Simulation summary

- cubic HgKF3 (No. 221): r2SCAN volume per atom 18 Å³/atom; vs expt.: HgKF3 (Cmmm): volume 17.15 Å³/atom (diffraction)
- tetragonal ordered Ga0.25Al0.75N (No. 115): SCAN volume per atom 11 Å³/atom
- rhombohedral Na7SbS6 (No. 146): HSE06 calculated bandgap 1.7 eV
- rhombohedral InMgAgBr6 (No. 146): r2SCAN electron DOS mass 0.57 mₑ, minimum directional electron effective mass 0.58 mₑ, electron effective mass in the heaviest direction 0.73 mₑ, energy separation to the next conduction band at the CBM 2.19 eV, r2SCAN DOS effective mass of holes 17.83 mₑ, effective hole mass mh* along the direction of smallest mass 6.32 mₑ
- rhombohedral SnPbSSe(11-20) surface (No. 160), d_slab = 4.2 Å: PBEsol surface IP 4.7 eV
- tetragonal NiPoF6 (No. 87): r2SCAN+U largest atomic magnetic moment 1.75 μB, saturation magnetisation μ_0M_s 0.00 T, energy gain of the FM state over the most stable alternative spin configuration -5.6 meV per magnetic atom
- cubic BiZnCs (No. 198): PBE volume per atom 40 Å³/atom
- CuAlS2 (Pna21): r2SCAN density 3.49 g/cm³, E_hull (compound itself excluded from the hull) 7 meV/atom, E_coh 4.31 eV per atom; vs expt.: CuAlS2 (chalcopyrite, I-42d): density 3.47 g/cm³